GGA-PBEsol gives lutetium yttrium antimonide (LuYSb$_{2}$) (R$\bar{3}$m) a ρ(300 K) of 17.2 μΩ cm. r²SCAN predicts that hexagonal Ag$_{2}$O (remark: doubtful) has a ρ(300 K) of 37.1 μΩ cm. GGA-PBEsol gives the Ba-Pt-Al compound BaPt$_{3}$Al$_{2}$ (P6/mmm) a ρ(300 K) of 15.6 μΩ cm. GGA-PBEsol gives lanthanum bismuth telluride (LaBiTe) (P4/nmm) a ρ(300 K) of 22.5 μΩ cm. r²SCAN gives NiAs-type NiSe a ρ(300 K) of 31.1 μΩ cm. r²SCAN gives calcium rhodium palladium hydride (Ca$_{2}$RhPdH$_{6}$) (Fm$\bar{3}$m) a ρ(300 K) of 6.3 μΩ cm. r²SCAN predicts that BaAl2Si2 (I4/mmm) has a ρ(300 K) of 34.3 μΩ cm. GGA-PBEsol predicts that B1 SY (remark: doubtful) has a ρ(300 K) of 19.6 μΩ cm. GGA-PBEsol predicts that Zr2HfN3 (P-3m1) has a ρ(300 K) of 12.3 μΩ cm. r²SCAN predicts that the Zr-Cu compound Zr$_{3}$Cu (P4/mmm) has a ρ(300 K) of 45.8 μΩ cm. GGA-PBEsol predicts that In (I4/mmm) has a ρ(300 K) of 8.7 μΩ cm. When In (I4/mmm) is measured, the resistivity is 8.2 μΩ cm (273 K). r²SCAN gives NaCl-type SSc (at a pressure of 4 GPa) a ρ(300 K) of 27.8 μΩ cm. As measured, SSc (Fm-3m) at ambient pressure has a resistivity of 20 μΩ cm (300 K). r²SCAN gives rock-salt ScP (Fm-3m) (at 4 GPa) a ρ(300 K) of 12.6 μΩ cm. GGA-PBEsol predicts that Cu (Fm-3m) (+2.25% biaxial strain in the (001) plane) has a ρ(300 K) of 1.7 μΩ cm. Measurements on unstrained Cu (fcc, Fm-3m) find a resistivity of 1.7 μΩ cm (bulk). GGA-PBEsol gives Al (ε$_{biax}$ = -0.75% in the (001) plane) (remark: doubtful: the k-mesh, or the interpolation on it, may be too coarse) a ρ(300 K) of 2.3 μΩ cm. In the lab, unstrained Al (Fm-3m) shows a resistivity of 2.8 μΩ cm (bulk value). GGA-PBEsol predicts that D022 Al$_{3}$Ta (I4/mmm) (remark: doubtful) has a ρ(300 K) of 23.7 μΩ cm. When Al3Ta (I4/mmm) is measured, the resistivity is 141.9 μΩ cm. GGA-PBEsol predicts that barium iridium boride (BaIr$_{2}$B$_{2}$) (I4/mmm) has a ρ(300 K) of 24.6 μΩ cm. r²SCAN predicts that the Ti-Al compound TiAl (I4$_{1}$/amd) has a ρ(300 K) of 26.1 μΩ cm. As measured, TiAl (P4/mmm) has a resistivity of 31 μΩ cm (295 K). GGA-PBEsol predicts that niobium carbide (Nb$_{2}$C) (P$\bar{3}$m1) has a ρ(300 K) of 34.7 μΩ cm. Experimentally, Nb2C (hcp, P63/mmc) has a resistivity of 65 μΩ cm (298 K). GGA-PBEsol predicts that Pt2Al3 (P-3m1) (+1% uniaxial strain along [0001], other dimensions held) has a ρ(300 K) of 6.4 μΩ cm. GGA-PBEsol predicts that orthorhombic BW has a ρ(300 K) of 13.3 μΩ cm. In experiments on it, the resistivity is 25 μΩ cm (β, orthorhombic Bf CrB-type). r²SCAN predicts that CNbOV (P3m1) has a ρ(300 K) of 27.2 μΩ cm. GGA-PBEsol predicts that platinum cobalt oxide (PtCoO$_{2}$) (R$\bar{3}$m) (ε$_{biax}$ = +1.5% in the (0001) plane) has a ρ(300 K) of 3.9 μΩ cm. When unstrained PtCoO2 (delafossite, R-3m) is measured, the resistivity is 2.1 μΩ cm (single crystal, in the basal plane, 295 K, four-probe a.c. transport). r²SCAN predicts that the Ru-Cu compound Ru$_{3}$Cu (P$\bar{6}$m2) has a ρ(300 K) of 10.3 μΩ cm.